Compound	Symmetry	Case	measured	Method	Remark	Result
BaInN	P4/nmm	-	-	DFT (r2SCAN)	-	a-axis length 4.105 angstrom; lattice parameter c 8.538 angstrom; theoretical density 6.142 g/cc; mean distance to the closest neighbouring atom 2.303 angstrom; average distance from Ba to its 5 nearest neighbors 2.883 angstrom
CdZn3S3Se	Amm2	-	-	DFT (r2SCAN)	-	a-axis length 3.919 angstrom; b-axis length 7.932 angstrom; lattice parameter c 11.19 angstrom; theoretical density 4.620 g/cc; mean distance to the closest neighbouring atom 2.389 angstrom
In2Te2S3	C2/m	-	-	HSE06+D3	doubtful: two programs disagree under rev-vdW-DF2	a-axis length 13.30 angstrom
NaLi2AcP2	P-3m1	uniaxially strained by -1.6% along [0001]	-	hybrid DFT (HSE06)	-	a-axis length 4.403 angstrom; lattice parameter c 7.109 angstrom; theoretical density 4.533 g/cc; mean distance to the closest neighbouring atom 2.737 angstrom; shortest center-to-vertex distance in the P coordination polyhedron 2.637 angstrom; distance from P to its farthest first-shell neighbor 3.144 angstrom
K2TiN2	P-3m1	(0001) biaxial strain, ε = -1.2%	-	DFT (r2SCAN)	-	a-axis length 3.137 angstrom; lattice parameter c 10.61 angstrom; theoretical density 2.829 g/cc; mean distance to the closest neighbouring atom 2.296 angstrom; shortest center-to-vertex distance in the K coordination polyhedron 2.584 angstrom; distance from K to its farthest first-shell neighbor 2.584 angstrom
Hf2ZrN2	R3m	pressure: 10 GPa	-	DFT (r2SCAN)	-	a-axis length 3.174 angstrom; lattice parameter c 23.11 angstrom; theoretical density 11.76 g/cc; mean distance to the closest neighbouring atom 2.241 angstrom; shortest center-to-vertex distance in the Zr coordination polyhedron 2.297 angstrom; distance from Zr to its farthest first-shell neighbor 2.297 angstrom
Na4MgSi2Se6	C2	uniaxially strained by -3% along [100]	unstrained Na4MgSi2Se6 (monoclinic, C2): density 3.506 g/cm³ (from X-ray cell)	hybrid DFT (HSE06)	-	a-axis length 7.429 angstrom; b-axis length 11.93 angstrom; lattice parameter c 7.114 angstrom; theoretical density 3.546 g/cc; mean distance to the closest neighbouring atom 2.516 angstrom; shortest center-to-vertex distance in the Si coordination polyhedron 2.264 angstrom
ZrTiS4	P2/m	-	-	HSE06+D3	-	a-axis length 5.903 angstrom; b-axis length 3.529 angstrom; lattice parameter c 6.116 angstrom; theoretical density 3.484 g/cc; mean distance to the closest neighbouring atom 2.447 angstrom; conventional unit-cell parameter β 90.09 deg
GaAl2As3	I-4m2	(110) biaxial strain, ε = +2.4%	-	DFT (r2SCAN)	-	a-axis length 4.020 angstrom; lattice parameter c 17.40 angstrom; theoretical density 4.120 g/cc; mean distance to the closest neighbouring atom 2.477 angstrom; shortest center-to-vertex distance in the Ga coordination polyhedron 2.480 angstrom; distance from Ga to its farthest first-shell neighbor 2.480 angstrom
Nb8Al	Fmmm	substitutional Zr on the Nb site (next to 2 Al and 12 Nb), with 3.12% zirconium	-	DFT (r2SCAN)	-	a-axis length 4.647 angstrom; b-axis length 9.801 angstrom; lattice parameter c 14.17 angstrom; average nearest-neighbor distance at the 14-coordinate dopant site 3.094 angstrom; ΔV_atom/V_atom 0.668 %
C18H12P4	P-1	-	-	HSE06+D3	-	a-axis length 5.412 angstrom; b-axis length 8.585 angstrom; lattice parameter c 10.16 angstrom; theoretical density 1.303 g/cc; mean distance to the closest neighbouring atom 1.201 angstrom; shortest center-to-vertex distance in the C coordination polyhedron 1.082 angstrom
Fe2NiP	P1	substitutional Os on the Fe site (next to 7 Fe, 3 Ni and 4 P), 1 in every 16 substituted	-	DFT (r2SCAN)	-	a-axis length 4.424 angstrom; b-axis length 6.744 angstrom; lattice parameter c 6.754 angstrom; average nearest-neighbor distance at the 14-coordinate dopant site 2.642 angstrom; ΔV_atom/V_atom 1.426 %
AlNi	C2/m	-1.5% biaxial strain in the (001) plane	unstrained AlNi (Pm-3m): density 5.86 g/cm³	DFT (r2SCAN)	-	a-axis length 11.35 angstrom; b-axis length 3.891 angstrom; lattice parameter c 6.607 angstrom; theoretical density 5.753 g/cc; mean distance to the closest neighbouring atom 2.380 angstrom; shortest center-to-vertex distance in the Ni coordination polyhedron 2.341 angstrom
LaIrAl3	-	(100) thin film, ~9 Å thick	-	DFT (PBEsol)	-	a-axis length 4.262 angstrom; b-axis length 10.88 angstrom; mean distance to the closest neighbouring atom 2.575 angstrom; thickness between the outermost atoms 6.875 angstrom
TiBi	Pm-3m	-	-	DFT (r2SCAN)	-	a-axis length 3.510 angstrom; theoretical density 9.862 g/cc; mean distance to the closest neighbouring atom 3.040 angstrom; d_min(Bi–any atom) 3.040 angstrom
ScAgO2	P63/mmc	-	-	DFT (r2SCAN)	-	a-axis length 3.213 angstrom; lattice parameter c 12.41 angstrom; theoretical density 5.532 g/cc; mean distance to the closest neighbouring atom 2.086 angstrom; shortest center-to-vertex distance in the Ag coordination polyhedron 2.074 angstrom; distance from Ag to its farthest first-shell neighbor 2.074 angstrom
Fe3Co3PdNi5	Pmm2	at 16 GPa	-	DFT (PBEsol)	-	a-axis length 3.459 angstrom; b-axis length 3.496 angstrom; lattice parameter c 10.33 angstrom; theoretical density 9.897 g/cc; mean distance to the closest neighbouring atom 2.415 angstrom; shortest center-to-vertex distance in the Co coordination polyhedron 2.398 angstrom
CaAg2	Imma	(001) biaxial strain, ε = +2%	CaAg2 (Imma): a = 4.68, b = 7.26, c = 8.14 Å (diffraction, on the paper's own axes)	DFT (r2SCAN)	-	a-axis length 4.776 angstrom; b-axis length 7.439 angstrom; lattice parameter c 7.949 angstrom; theoretical density 6.017 g/cc; mean distance to the closest neighbouring atom 2.901 angstrom; shortest center-to-vertex distance in the Ca coordination polyhedron 3.231 angstrom
SrAg2	C2/m	-	-	DFT (r2SCAN)	-	a-axis length 9.539 angstrom; b-axis length 7.726 angstrom; lattice parameter c 4.817 angstrom; theoretical density 6.574 g/cc; mean distance to the closest neighbouring atom 2.971 angstrom; average distance from Sr to its 16 nearest neighbors 3.574 angstrom
Nb2WCN2	Pm	-	-	DFT (r2SCAN)	-	a-axis length 2.954 angstrom; b-axis length 2.865 angstrom; lattice parameter c 7.789 angstrom; theoretical density 10.51 g/cc; mean distance to the closest neighbouring atom 2.198 angstrom; average distance from W to its 6 nearest neighbors 2.190 angstrom
TiNb2Mo4Al	C2/m	-	-	DFT (r2SCAN)	-	a-axis length 7.798 angstrom; b-axis length 4.506 angstrom; lattice parameter c 7.771 angstrom; theoretical density 8.320 g/cc; mean distance to the closest neighbouring atom 2.713 angstrom; average distance from Al to its 8 nearest neighbors 2.772 angstrom
RhSi3As2	P1	substitutional Pd on the Rh site (site 2 of 2), 1 in every 6 substituted	-	DFT (r2SCAN)	-	a-axis length 5.222 angstrom; b-axis length 5.705 angstrom; lattice parameter c 7.822 angstrom; average nearest-neighbor distance at the 6-coordinate dopant site 2.489 angstrom; ΔV_atom/V_atom 0.854 %
In2PbF4	I4/mmm	-	-	r2SCAN+rVV10	-	a-axis length 4.053 angstrom; lattice parameter c 15.69 angstrom; theoretical density 6.607 g/cc; mean distance to the closest neighbouring atom 2.458 angstrom; mean layer spacing 7.845 angstrom
VPtSe3Te	Cm	(100) biaxial strain, ε = +2%	-	r2SCAN+D3(BJ)	-	a-axis length 12.91 angstrom; b-axis length 3.749 angstrom; lattice parameter c 6.170 angstrom; theoretical density 7.551 g/cc; mean distance to the closest neighbouring atom 2.497 angstrom; shortest center-to-vertex distance in the Te coordination polyhedron 2.640 angstrom